## Pt3Zn8 in C2/m
r2SCAN results
convex hull distance ΔE_hull: 3 meV/atom
E_coh per atom: 3.08 eV per atom
density of states at the Fermi level: 0.22 per eV per atom
bare Sommerfeld coefficient: 5.8 mJ/(mol K²)
calculated density: 11.96 g/cm^3
DFT+SOC formation energy: -0.440 eV per atom

## Sc3Se3S in I4132, cubic
r2SCAN results
convex hull distance ΔE_hull: 28 meV/atom
E_coh per atom: 5.23 eV per atom
density of states at the Fermi level: 0.42 per eV per atom
bare Sommerfeld coefficient: 6.86 mJ/(mol K²)
calculated density: 4.35 g/cm^3

## Ta3V2CN4 in P3m1
PBEsol+DMFT results
γ: 8.58 mJ/(mol K²)

## NiAs-type PtSb in P63/mmc, hexagonal
r2SCAN results
convex hull distance ΔE_hull: 12 meV/atom
E_coh per atom: 4.54 eV per atom
density of states at the Fermi level: 0.45 per eV per atom
bare Sommerfeld coefficient: 2.10 mJ/(mol K²)
calculated density: 12.59 g/cm^3
DFT+SOC formation energy: -0.392 eV per atom
experiment: formation enthalpy = -105 kJ/mol (298.15 K, direct synthesis calorimetry)